## RuSiP3O11 in R-3c
HSE results
largest sphere-integrated Ru moment magnitude: 0.67 Bohr magnetons
experimental value: ordered moment = 0.35 μB (for Ru, at 0.08 K, by neutron diffraction, on a powder)

## cadmium manganite (CdMn2O4) in I4_1/amd, at 600 K
r2SCAN+U results
median heat-carrier speed in the least thermally conductive direction: 2.3 km/s
κ-weighted median phonon lifetime for transport along the least conductive direction: 8.1 ps

## zinc-blende manganese monoselenide in F-43m
r2SCAN and HSE06 results
largest longitudinal piezoelectric stress constant: 0.09 C/m²
maximum longitudinal piezoelectric strain coefficient: 2.3 pC/N
maximum shear piezoelectric charge constant: 4.0 pC/N
magnitude of the piezoelectric charge constant under hydrostatic pressure: 0.0 pC/N
largest longitudinal open-circuit electric field per unit uniaxial stress: 33.2 mV m/N
maximum thickness-mode electromechanical coupling coefficient k_t²: 0.2 %

## amorphous Si58B42 oxynitride with 47% N
r2SCAN+rVV10 results
remark: a learned potential made the glass
⟨Z*⟩ of B: 2.04 e
⟨Z*⟩ of N: -2.05 e
⟨Z*⟩ of O: -1.76 e
⟨Z*⟩ of Si: 3.24 e

## Ba3Y2O6 in I4/mmm
r²SCAN results
highest LO frequency of the IR-active modes: 647 cm⁻¹

## LaRh2Si2 in P4/nmm
r²SCAN results
shear modulus G: 56.8 GPa
Young's modulus: 151 GPa
Poisson's ratio: 0.33
D_calc: 7.59 g/cc
B: 151 GPa
universal anisotropic index: 0.13

## BaAg2Bi2(100) surface in P4/nmm, 7.4 Å film
r²SCAN results
workfunction: 3.99 eV

## BaNiRuP2 in I-4m2
r²SCAN results
computed band gap: 0.00 eV

## VPd8Zn2 in C2/m
r²SCAN results
mean atomic volume: 14.5 Å³ per atom

## NiPtBi4 in P2_1/c
r2SCAN+rVV10 results
Ni 3d contribution to N(EF) in states per eV per Ni atom: 0.29
Pt 5d contribution to N(EF) in states per eV per Pt atom: 0.13
Bi 6s contribution to N(EF) in states per eV per Bi atom: 0.029
Bi 6p contribution to N(EF) in states per eV per Bi atom: 0.33

## KNaS2O7 in P-1
r2SCAN+SOC results
r2SCAN Eg w/ SOC: 6.29 eV

## La2Si3O9(11-2) surface in C2/m, top layer O, then O and 2 O
r²SCAN results
energy of occupied surface states above the valence band maximum: 0.37 eV
surface LUMO depth below the bulk conduction band minimum: 0.11 eV
mean tensile surface stress (τ11 + τ22)/2: 0.7 N/m

## RuNi2Pt2Pd in P4/mmm, +1% biaxial strain in the (001) plane
DFT-LDA results
density of states N(E) averaged over approximately EF ± 0.2 eV: 1.612 states/eV per atom
spin polarisation of the electronic states near the Fermi level: -31.63 %
largest local spin magnetic moment μ_spin: 0.443 Bohr magnetons

## La4GeTe3(201) surface in Cmmm
r2SCAN+rVV10 results
surface formation energy: 0.66 J/m^2

## scandium monotelluride (ScTe) in P6_3/mmc
r2SCAN+rVV10 results
shear modulus G: 35 GPa
Young's modulus: 90 GPa

## Sr2Bi2O2Se3 in C2/m, small hole polaron
r²SCAN results
remark: no self-trapped carrier was found
E_trap: 0.00 eV